First-principles data

Ga2 O5 Sn2 (P2₁/c) | r2SCAN | theoretical density: 6.15 g/cm3 | E_hull (compound itself excluded from the hull): 43 meV/atom | cohesive energy per atom: 4.67 eV/atom
cubic GaSb(100) with a hexagonal PtSn(10-11) overlayer | r2SCAN+rVV10 (remark: this method failed a lab check: work of separation) | work of separation: 1.88 J/m²
Fe1 O4 Y1 (I4₁/amd) | r2SCAN+U | K/G: 2.89 | vl: 6.50 km/s | shear sound velocity: 3.16 km/s | average sound speed v_avg: 3.56 km/s | T_Debye: 448 K | κL,min: 1.3 W/m-K
arsenopyrite-type IrN₂, arsenic on the nitrogen site (site 1 of 2), 1-in-32 replacement | PET-OMat-S (machine-learned potential) (remark: doubtful: the cell isn't fully relaxed) | energy of substitution: 2.22 eV
Au2 Pd1 Zn5 (C2/m), nickel on the palladium site, 1-in-4 replacement | HISS | near-Fermi-level density of states (DOS, window half-width ≈ 0.4 eV): 0.191 states/eV per atom
Hg3 Pb1 S2 Se2 (Cmm2) | LDA+U | theoretical minimum direct energy gap: 0.688 eV
Ca1 Mo1 N3 (C2/m) | r2SCAN | shear modulus of elasticity: 53 GPa | Young's modulus E: 137 GPa
Ir1 Pt1 Zn2 (P4/mmm) | r2SCAN (remark: metallic, and in good metals electrons carry most of the heat) | K/G: 2.84 | vl: 4.50 km/s | shear sound velocity: 2.20 km/s | average sound speed v_avg: 2.48 km/s | T_Debye: 307 K | κL,min: 0.86 W/m-K
Au2 Ba1 Hf1 S1 Se3 (P1) | r2SCAN | lowest Γ-point phonon frequency excluding acoustic modes (imaginary reported as negative): 30.29 cm-1 | relative permittivity εr (electronic contribution, averaged over directions): 6.410 | polarization-averaged long-wavelength refractive index: 2.532
Cl4 Fr1 Li3 (Cmcm) | r2SCAN shifted to the HSE06 gap | photon energy at which the direct absorption coefficient reaches 1 μm⁻¹: 6.66 eV | theoretical blueshift of the absorption onset from the bandgap: 0.12 eV | photon energy at which the direct absorption coefficient reaches 10 μm⁻¹: 7.52 eV | direct-transition absorption coefficient α(589 nm): 0.00 per μm | photovoltaic efficiency limit of a 0.5 μm film from direct optical transitions: 0.0 %
Ge4 Nb3 Ti3 (Amm2) | r2SCAN | formation energy from the elements: -0.65 eV/atom
Al2 Mg3 P4 (P-42m) | HSE06 | theoretical bandgap: 1.56 eV
Ba1 Be2 F8 V1 (R-3) | r2SCAN+U | VB1–VB2 splitting in the spin channel of the VBM: 0.04 eV
NiFeTeO6 (P42nm) | r2SCAN+U | 3d orbital population per Ni atom (occupied states): 8.1 | mean energy of the filled nickel 3d states measured from the valence band edge: -3.15 eV | 3d orbital population per Fe atom (occupied states): 5.6 | mean energy of the filled iron 3d states measured from the valence band edge: -5.97 eV | 5s orbital population per Te atom (occupied states): 0.7 | mean energy of the filled tellurium 5s states measured from the valence band edge: -10.19 eV
La2HgI6 (P-31m) | r2SCAN+rVV10 shifted to the HSE06 gap | theoretical blueshift of the absorption onset from the bandgap: 0.46 eV | photon energy at which the direct absorption coefficient reaches 10 μm⁻¹: 3.09 eV | direct-transition absorption coefficient α(589 nm): 0.00 per μm | photovoltaic efficiency limit of a 0.5 μm film from direct optical transitions: 5.2 %
Cr1 Ge1 (P2₁3) | r2SCAN | shortest Cr–Ge bond length: 2.47 Å
Ge1 Rh1 Sm1 (Pnma) | r2SCAN | shortest Rh–Ge bond length: 2.54 Å | shortest Sm–Rh bond length: 3.00 Å
H1 I2 Tm1 (R3m) | HSE06 (remark: 4f levels left out) | theoretical bandgap: 3.69 eV
ScZn/GaN(000-1) | r2SCAN with HSE06 band edges (remark: this method failed its lab check) | n-type Schottky barrier height: 0.24 eV | p-type Schottky barrier height: 2.91 eV
Hg1 Mn4 (I4/m) | r2SCAN | bulk modulus B0: 80 GPa
As2 Cr1 V1 (Pmc2₁) | PBEsol+DMFT | largest screened d-shell local moment in the paramagnetic phase: 0.700 μB | largest instantaneous d-shell magnetic moment: 2.136 μB | quasi-particle mass in units of the bare band mass: 1.594
B2 S3 (Cmc2₁), -0.5% uniaxial deformation along [100] | LDA | average volume per atom: 13.5 Å3/atom; vs observed: unstrained B2 S3 (P21/c): volume = 20.04 Å³/atom (diffraction)
Na2 Ra1 S4 Si1 (I-42m) | r2SCAN | static dielectric constant κ: 8.8
Ir1 Mn5 (P-62m) | MS-B86bl | near-Fermi-level density of states (DOS, window half-width ≈ 0.4 eV): 1.190 states/eV per atom